Calculated properties

Crystal  Space group  Method  Volume [Å³/atom]  observed
rock salt cesium fluoride  No. 225  vdW-DF2  28.2  volume 27.11 Å³/atom (diffraction)
Ba<sub>5</sub>Si<sub>2</sub>N<sub>6</sub>  No. 19  r2SCAN meta-GGA  18.9  volume 18.66 Å³/atom (diffraction)